r2SCAN meta-GGA predicts that alpha-potassium nitrate has a ⟨q$_{Bader}$⟩(K) of 0.90 e, a ⟨q$_{Bader}$⟩(N) of 0.87 e and a ⟨q$_{Bader}$⟩(O) of -0.59 e.
HSE06 hybrid DFT gives orthorhombic Ga$_6$AlPSb$_6$ (space group Imm2, No. 44) (ε$_{biax}$ = -2% in the (001) plane) a lattice parameter a of 4.189 Å, a length of lattice vector b of 29.34 Å, a c of 6.133 Å, a mass per unit volume of 5.317 g cm⁻³, an average nearest-neighbour interatomic distance of 2.556 Å and a shortest P–neighbor distance in the first coordination shell of 2.386 Å.
r2SCAN meta-GGA predicts that Cu6AuAl2 (space group P-1) has a reflectivity (450 nm) of 50 %, a reflectivity (550 nm) of 53 %, a reflectivity (633 nm) of 83 % and a reflectivity (650 nm) of 85 %.
r2SCAN meta-GGA gives hexagonal Mn3Ge (space group P63/mmc) (+0.8% biaxial strain in the (0001) plane) a lowest Γ-point phonon frequency excluding acoustic modes (imaginary reported as negative) of 108.8 cm⁻¹.
r²SCAN+rVV10 with HSE06 band edges gives GaN(0001)A (P6$_3$mc)/MoS$_2$(0001) (R3m) a valence band offset ΔE$_v$ (positive if lower in MoS$_2$) of -2.01 eV and a conduction band offset ΔE$_c$ (positive if lower in MoS$_2$) of -0.219 eV.
r2SCAN meta-GGA predicts that monoclinic PdAu (space group C2/m, No. 12) has a zz component of the Pd electric-field-gradient tensor in its principal axis system of -0.88 ×10²¹ V/m², a (V$_{xx}$ − V$_{yy}$)/V$_{zz}$ at the Pd site of 0.79, an absolute value of eQV_zz/h at the palladium nucleus of 14.0 MHz and a frequency of the uppermost Pd NQR line of 3.84 MHz.
r²SCAN+D3 gives rhombohedral cesium germanium iodide a V/N of 42.8 Å³/atom. Measurements on it find a volume of 42.79 Å³/atom (293 K, diffraction).
r²SCAN+rVV10 with HSE06 band edges gives a Se monovacancy (V$_{\mathrm{Se}}$) in orthorhombic Cs$_2$CdSn$_3$Se$_8$ (space group P2$_1$2$_1$2$_1$, No. 19) (Wyckoff site 4a, x = 0.03, y = 0.87, z = 0.46) (remark: further charges may be stable) a full width at half maximum of the emission band at room temperature for electron capture at charge +1 of 0.48 eV.
r²SCAN+U+rVV10 predicts that monoclinic BiCu$_2$Cl$_6$ (space group C2, No. 5) has an E$_{hull}$ of 56 meV per atom, a mass per unit volume of 4.12 g cm⁻³ and a formation energy per atom including spin-orbit coupling of -0.816 eV/atom.
r2SCAN meta-GGA predicts that rhombohedral Ta$_3$Nb$_3$Ir$_2$ (space group R32, No. 155) has a ⟨q$_{Bader}$⟩(Ta) of 0.75 e, a ⟨q$_{Bader}$⟩(Nb) of 0.78 e and a ⟨q$_{Bader}$⟩(Ir) of -2.30 e.
r2SCAN meta-GGA gives Ga2SbP (space group I-42d) (at 600 K) a third-order anharmonic force in classically sampled thermal configurations as a percent of the harmonic force of 24, a percentage contribution of four-phonon processes to the scattering of heat-carrying phonons of 23 and a percent of lattice heat conduction due to interband phonon tunneling of 1.
r²SCAN+rVV10 with HSE06 band edges predicts that Ni on Al's site in AgAl3As2Te2 (space group P-4m2) (site 1d at 0 0 0.5) (remark: further charges may be stable) has an emission linewidth at room temperature for hole capture by the -2 charge state of 0.22 eV.
r2SCAN meta-GGA predicts that orthorhombic potassium metatitanate (space group Cmcm, No. 63) has a static dielectric constant ε$_0$ of 12.8.
r2SCAN meta-GGA predicts that BaRhSnGe (space group P4/nmm) has a zz component of the Sn electric-field-gradient tensor in its principal axis system of -11.7 ×10²¹ V/m², a (V$_{xx}$ − V$_{yy}$)/V$_{zz}$ at the Sn site of 0.00, a zz component of the Ge electric-field-gradient tensor in its principal axis system of -2.35 ×10²¹ V/m², a (V$_{xx}$ − V$_{yy}$)/V$_{zz}$ at the Ge site of 0.00, an absolute value of eQV_zz/h at the germanium nucleus of 11.2 MHz and a frequency of the uppermost Ge NQR line of 1.86 MHz.
SCAN+rVV10 gives monoclinic YAgSe$_2$ (space group C2/m, No. 12) (remark: doubtful) an electron band mass of 0.85 m₀.
r2SCAN meta-GGA predicts that tetragonal Ba$_2$Al$_7$Ge (space group P$\bar{4}$m2, No. 115) has a σ$_{abs}$/V for a small spherical nanoparticle in water at λ = 400–700 nm of 11 μm²/μm³ and a σ$_{abs}$/V for a small spherical nanoparticle in water at λ = 700–1350 nm of 4.4 μm²/μm³.
PET-OMat-S (machine-learned potential) predicts that hexagonal Mg$_3$Y$_3$CuZn$_2$ (space group P$\bar{6}$2m, No. 189) has an E$_{form}$ of -0.28 eV/atom.
DFT (PBEsol) predicts that tetragonal HfNiCuSi$_2$ (space group I$\bar{4}$m2, No. 119) has a B$_0$ of 178 GPa.
r²SCAN+rVV10 predicts that rhombohedral Ba$_8$Te$_4$Se$_3$S (space group R$\bar{3}$m, No. 166) (temp. 600 K) has a phonon frequency at 50% of cumulative κ$_{lat}$ (grain size 100 nm) of 43 cm⁻¹ and a phonon frequency at 90% of cumulative κ$_{lat}$ (grain size 100 nm) of 82 cm⁻¹.
r2SCAN meta-GGA gives trigonal Ta$_3$MoGa$_2$C$_2$ (space group P3m1, No. 156) a ⟨q$_{Bader}$⟩(Ta) of 1.35 e, a ⟨q$_{Bader}$⟩(Mo) of 0.88 e, a ⟨q$_{Bader}$⟩(Ga) of -0.58 e and a ⟨q$_{Bader}$⟩(C) of -1.88 e.
HSE06 hybrid DFT gives tetragonal CsNaHgSe (space group P4/nmm, No. 129) a calculated E$_g$ of 0.41 eV.
r2SCAN meta-GGA gives monoclinic YTeO$_4$F (space group C2/m, No. 12) a ⟨q$_{Bader}$⟩(Y) of 2.38 e, a ⟨q$_{Bader}$⟩(Te) of 3.25 e, a ⟨q$_{Bader}$⟩(O) of -1.21 e and a ⟨q$_{Bader}$⟩(F) of -0.80 e.
r2SCAN meta-GGA predicts that alpha-LiUO$_2$(AsO$_4$) has an E$_{hull}$ of 0.0 meV per atom, a cohesive energy of 5.41 eV/atom, a mass per unit volume of 5.48 g cm⁻³ and a formation energy per atom including spin-orbit coupling of -2.423 eV/atom.
r²SCAN+rVV10 predicts that orthorhombic BaSrMgBi$_2$ (space group Cmc2$_1$, No. 36) has a ⟨q$_{Bader}$⟩(Ba) of 1.31 e, a ⟨q$_{Bader}$⟩(Sr) of 1.35 e, a ⟨q$_{Bader}$⟩(Mg) of 1.45 e and a ⟨q$_{Bader}$⟩(Bi) of -2.05 e.